DFT results

- Dy3GaTe2 (space group C2/m, #12): r2SCAN (remark: 4f moments left out) net magnetization 0.00 μ_B/atom
- Zr4AsTe5 (space group C2/m): r2SCAN+rVV10 net magnetization 0.00 μ_B/atom
- Ba2CoPdN (space group P4/mmm, #123): r2SCAN net magnetization 0.00 μ_B/atom
- Rb3Bi2NpSe6 (space group C2/m, #12): r2SCAN+rVV10 net magnetization 0.00 μ_B/atom
- CsGdSiS4 (space group P212121): r2SCAN (remark: the magnetic order is undecided) net magnetization 0.00 μ_B/atom
- CuMn2F9 (space group P-3m1, #164): r2SCAN+U net magnetization 0.50 μ_B/atom
- Mn6O5F7 (space group C2, #5): r2SCAN+U net magnetization 1.39 μ_B/atom
- GaN (space group Pm-3n): r2SCAN net magnetization 0.00 μ_B/atom
- BaFeRhO6 (space group P312, #149): r2SCAN-L (remark: doubtful) net magnetization 0.11 μ_B/atom
- Zn2VO4 (space group Fd-3m, #227): BEEF-vdW net magnetization 0.14 μ_B/atom
- Sr2MnNpO6 (space group P21/c): r2SCAN+U net magnetization 0.60 μ_B/atom
- TiCu4Sn (space group F-43m, #216): r2SCAN net magnetization 0.31 μ_B/atom
- A15 Cr3Ga: AM05 net magnetization 0.00 μ_B/atom
- monoclinic wolframite-type copper tungstate, biaxial ε∥ = +3%, (010) plane: vdW-DF-cx (remark: not the ground state; doubtful: the run may have ended in a false, metastable or unconverged electronic or spin state) net magnetization 0.00 μ_B/atom
- GdRh2 (space group Fd-3m): revPBE+D3 net magnetization 2.34 μ_B/atom; vs measured: saturation moment per atom = 2.343 μB (magnetisation in fields up to 50 kOe)
- NiTaF6 (space group P4/mmm), P4/mmm order with 67% unlike pairs: HSE06 net magnetization 0.38 μ_B/atom
- AgV2(P2O7)2 (space group P-1, #2): r2SCAN net magnetization 0.14 μ_B/atom
- W31Ru (space group Fm-3m, #225): r2SCAN net magnetization 0.03 μ_B/atom
- TlAgMgHgS4 (space group I-4, #82): r2SCAN net magnetization 0.00 μ_B/atom
- FeNi4Zn2Sn (space group P4/mmm, #123), using the FeIr4Zn2Sn cell parameters: PBEsol net magnetization 0.47 μ_B/atom
- Na2UNbO6 (space group P4mm, #99): r2SCAN+U net magnetization 0.00 μ_B/atom
- Li2MnBr6 (space group P-31m, #162): r2SCAN+U+rVV10 net magnetization 0.33 μ_B/atom
- W2Co2Ni3 (space group Cmmm, #65), spiral order, spins rotating in 120° steps: PBEsol net magnetization 0.00 μ_B/atom
- RbZrTi4NbSi10Sb2 (space group Imm2, #44): r2SCAN net magnetization 0.00 μ_B/atom